First-principles data

With DFT (r2SCAN), we obtain for Mo2C (dimolybdenum carbide) (Pnnm) a Drude plasma frequency of 6.1 eV, an RMS Fermi speed of 0.55 ×10⁶ m/s, a density of states at the Fermi level for both spins of 0.57 per eV per atom, an electron-phonon interaction constant λel-ph of 0.74, a transport electron-phonon coupling constant of 0.79 and a phonon energy at which the cumulative transport electron-phonon coupling reaches half its total of 21 meV. When Mo2C (Pbcn) is measured, the electron–phonon coupling constant is 0.51 (polycrystal, by McMillan's formula, inverted McMillan formula). With DFT (r2SCAN), we obtain for Zr2Al4C5 (zirconium aluminum carbide) (R-3m) a Drude plasma frequency of 2.3 eV, an RMS Fermi speed of 0.36 ×10⁶ m/s, a density of states at the Fermi level for both spins of 0.19 per eV per atom, an electron-phonon interaction constant λel-ph of 0.29, a transport electron-phonon coupling constant of 0.36 and a phonon energy at which the cumulative transport electron-phonon coupling reaches half its total of 43 meV. With DFT (r2SCAN), we obtain for La3Ru intermetallic (Pnma) a Drude plasma frequency of 1.8 eV, an RMS Fermi speed of 0.19 ×10⁶ m/s, a density of states at the Fermi level for both spins of 1.04 per eV per atom, an electron-phonon interaction constant λel-ph of 1.17, a transport electron-phonon coupling constant of 1.14 and a phonon energy at which the cumulative transport electron-phonon coupling reaches half its total of 6.5 meV. Calculations on Fe2MnAl intermetallic (I4mm) with DFT-PBEsol yield a plasma frequency per spin channel of 1.8 eV, a density of states at the Fermi level per spin of 0.66 per eV per atom, an electron–phonon coupling constant λ for each spin channel of 1.18 and a spin-resolved λtr (either spin channel) of 1.16. Calculations on PaAs (protactinium arsenide) (Fm-3m) with PBEsol+SOC yield a Drude plasma frequency of 2.5 eV, an RMS Fermi speed of 0.19 ×10⁶ m/s, a logarithmic average phonon frequency ω_log of 11 meV, a ħω̄_2 of 15 meV, a λ⟨(ħω)²⟩ of 19 meV² and a median phonon energy weighted by α²F(ω)/ω of 12 meV. With DFT (r2SCAN), we obtain for CaAg (Cmcm) a Drude plasma frequency of 5.1 eV, an RMS Fermi speed of 0.62 ×10⁶ m/s, a logarithmic average phonon frequency ω_log of 9.6 meV, a ħω̄_2 of 13 meV, a λ⟨(ħω)²⟩ of 46 meV² and a median phonon energy weighted by α²F(ω)/ω of 9.3 meV. Calculations on La2Au3GaAl4 intermetallic (P-4m2) with DFT (r2SCAN) yield a Drude plasma frequency of 4.8 eV, an RMS Fermi speed of 0.72 ×10⁶ m/s, a logarithmic average phonon frequency ω_log of 12 meV, a ħω̄_2 of 18 meV, a λ⟨(ħω)²⟩ of 120 meV² and a median phonon energy weighted by α²F(ω)/ω of 11 meV. Calculations on KCu2Se2 (potassium copper selenide) (I4/mmm) with DFT (r2SCAN) yield a Drude plasma frequency of 2.6 eV, an RMS Fermi speed of 0.33 ×10⁶ m/s, a density of states at the Fermi level for both spins of 0.51 per eV per atom, an electron-phonon interaction constant λel-ph of 0.24, a transport electron-phonon coupling constant of 0.28 and a phonon energy at which the cumulative transport electron-phonon coupling reaches half its total of 9.9 meV. Calculations on NiCu3 intermetallic (Pmmm) with DFT (r2SCAN) yield a Drude plasma frequency of 6.1 eV, an RMS Fermi speed of 0.59 ×10⁶ m/s, a logarithmic average phonon frequency ω_log of 19 meV, a ħω̄_2 of 22 meV, a λ⟨(ħω)²⟩ of 48 meV² and a median phonon energy weighted by α²F(ω)/ω of 21 meV. With DFT (r2SCAN), we obtain for TiW (Amm2) a Drude plasma frequency of 4.5 eV, an RMS Fermi speed of 0.38 ×10⁶ m/s, a density of states at the Fermi level for both spins of 0.90 per eV per atom, an electron-phonon interaction constant λel-ph of 0.52, a transport electron-phonon coupling constant of 0.49 and a phonon energy at which the cumulative transport electron-phonon coupling reaches half its total of 19 meV. With PBEsol+SOC, we obtain for HgSb2 (mercury antimonide) (P-3m1) a Drude plasma frequency of 5.8 eV, an RMS Fermi speed of 1.01 ×10⁶ m/s, a density of states at the Fermi level for both spins of 0.36 per eV per atom, an electron-phonon interaction constant λel-ph of 0.72, a transport electron-phonon coupling constant of 0.70 and a phonon energy at which the cumulative transport electron-phonon coupling reaches half its total of 7.0 meV. Calculations on YMn2Si2 (I4/mmm) with DFT-PBEsol yield a plasma frequency per spin channel of 2.1 eV, a density of states at the Fermi level per spin of 0.24 per eV per atom, an electron–phonon coupling constant λ for each spin channel of 0.24 and a spin-resolved λtr (either spin channel) of 0.25.